ZnYAl4 [P-3m1] | SCAN | atomic volume 19 Å³/atom
LaSmO2Te [I4mm] | HSE06 | atomic volume 21 Å³/atom
SrZnP14 [Pnma] | r²SCAN | atomic volume 21 Å³/atom
Ag2ZnSiSTe3 [Cm] | r2SCAN+SOC | atomic volume 27 Å³/atom
SrY2In2 [P4/mbm] | r²SCAN | atomic volume 30 Å³/atom
Ga2AlNP2 [Imm2], -2% biaxial strain in the (001) plane | PET-OMAD-S+D3(BJ) (machine-learned potential) | atomic volume 16 Å³/atom
Ni2GeP [Pnma] | r²SCAN | atomic volume 13 Å³/atom
MgAg2Se4 [I41/a] | HSE06 | atomic volume 23 Å³/atom
ordered AgTe1.5S0.5 [Cc] | HSE06 | atomic volume 30 Å³/atom
Fr2PuTe3 [C2/m] | r2SCAN+rVV10 | atomic volume 45 Å³/atom
La2Ir3PtSn4 [P-4m2] | r²SCAN | atomic volume 22 Å³/atom
AgMgI3 [P-31m] | r2SCAN+rVV10 | atomic volume 34 Å³/atom
ordered In0.1Ga0.1Al0.8As0.4P0.6 [Pm], -0.75% biaxial strain in the (001) plane | HSE06 | atomic volume 22 Å³/atom
ZrNb3C4 [R-3m] | r²SCAN | atomic volume 12 Å³/atom
TaVNiB2 [Imm2] | r²SCAN | atomic volume 10 Å³/atom
ordered Zr2Se0.5S0.5 [C2/m] | PET-MAD-S 1.6 (machine-learned potential) | atomic volume 21 Å³/atom
CuAu-ordered CuGaSe2 | HSE06 | atomic volume 22 Å³/atom; vs experiment: CuGaSe2 (I-42d): volume = 21.76 Å³/atom (293 K, diffraction)
Na2NiGaF7 [Imma] | r2SCAN+U | atomic volume 12 Å³/atom
Li2AgSb [F-43m] | r²SCAN | atomic volume 18 Å³/atom; vs experiment: volume = 17.83 Å³/atom (diffraction)
CaMgAg2Au3 [C2] | N12 | atomic volume 19 Å³/atom
Li2HgSiS3Te [Cm] | r²SCAN | atomic volume 23 Å³/atom
Pd0.25Ni0.75Te2 [P-3m1], random alloy | r2SCAN+rVV10 | atomic volume 23 Å³/atom
Ni3AuSn2 [P63/mmc] | GGA-PBEsol | atomic volume 16 Å³/atom
Ir3CuAl3 [Cm] | GGA-PBEsol | atomic volume 14 Å³/atom